Calculations on Ir9 Ta2 Zr1 [P4/mmm] with DFT-r2SCAN yield a field gradient Vzz (Zr) of 1.09 ×10²¹ V/m², a field gradient's asymmetry (Zr) of 0.00, a quadrupole coupling size (Zr) of 4.64 MHz, a highest NQR line (Zr) of 1.39 MHz, a field gradient Vzz (Ta) of -1.17 ×10²¹ V/m² and a field gradient's asymmetry (Ta) of 0.00.

With DFT-r2SCAN, we obtain for a-IGTO (In:Ga:Sn = 57:24:19) (remark: a learned potential made the glass) a static dielectric constant of 15.219.

With r2SCAN+rVV10, we obtain for Ag1 Ce1 S1 Se2 Sr1 [Cmcm] a net moment of 0.00 μB per atom.

With DFT-HSE06, we obtain for a missing boron atom in takedaite (Ca₃(BO₃)₂) a transition level above valence band (+2/+1) of 0.76 eV, a transition level below conduction band (+2/+1) of 6.00 eV, a transition level above valence band (+1/-1) of 2.49 eV, a transition level below conduction band (+1/-1) of 4.26 eV, a transition level above valence band (-1/-3) of 3.20 eV and a transition level below conduction band (-1/-3) of 3.56 eV.

With DFT-r2SCAN, we obtain for P3 Se2 Te1 Y6 [C2/m] a states at the Fermi level of 0.35 per eV per atom.

Calculations on C₆H₄CdN₂O₄S₃ [P2₁2₁2₁] with r2SCAN+rVV10 yield a volume of 12.1 Å³ per atom. Measurements on it find a volume of 12.58 Å³/atom (293 K, diffraction).

With DFT-HSE06, we obtain for Co4 Cu3 O7 [R3m] a volume of 10.1 Å³ per atom.

Calculations on Mo1 O2 Sn1 [C2/m] with HSE06+D3 yield a calculated band gap of 0.00 eV.

Calculations on Co1 Ir1 W2 [P4/mmm] with DFT-PBEsol yield a bulk modulus of 332 GPa.

With SevenNet-l3i5 (machine-learned potential), we obtain for Ca1 Mg3 O8 [R3̄] a volume of 10.6 Å³ per atom.

Calculations on Ba1 O6 Sn1 Te1 [P3̄1c] with DFT-r2SCAN yield a hole mass (in the ab plane) of 8.4 m_e and a hole mass (along c) of 4.3 m_e.

With DFT-r2SCAN, we obtain for C2 Ga1 Hf4 Te1 [P6̄m2] a mean Bader basin volume (Hf) of 13.5 Å³, a mean Bader basin volume (Ga) of 24.9 Å³, a mean Bader basin volume (C) of 14.7 Å³ and a mean Bader basin volume (Te) of 26.6 Å³.

With DFT-r2SCAN, we obtain for In5 Se8 [F4̄3m] a volume of 27.2 Å³ per atom.

With optB88-vdW, we obtain for a neutral missing selenium atom (site 3 of 3) in S1 Se6 Zn7 [Imm2] (28-atom cell) a calculated widest gap near the Fermi level of 1.490 eV and a calculated gap between filled and empty levels of 1.490 eV.

Calculations on At2 Na4 O1 [I4/mmm] with DFT-HSE06 yield a calculated band gap of 2.97 eV.

Calculations on Ge3 La2 O2 Y4 [I4/mmm] with DFT-r2SCAN yield an electrons per atom (filled shells, Ge 4s) of 1.4, a band centre from the Fermi level (filled shells, Ge 4s) of -8.21 eV, an electrons per atom (filled shells, Ge 4p) of 3.2, a band centre from the Fermi level (filled shells, Ge 4p) of -1.96 eV, an electrons per atom (filled shells, O 2p) of 4.9 and a band centre from the Fermi level (filled shells, O 2p) of -5.65 eV.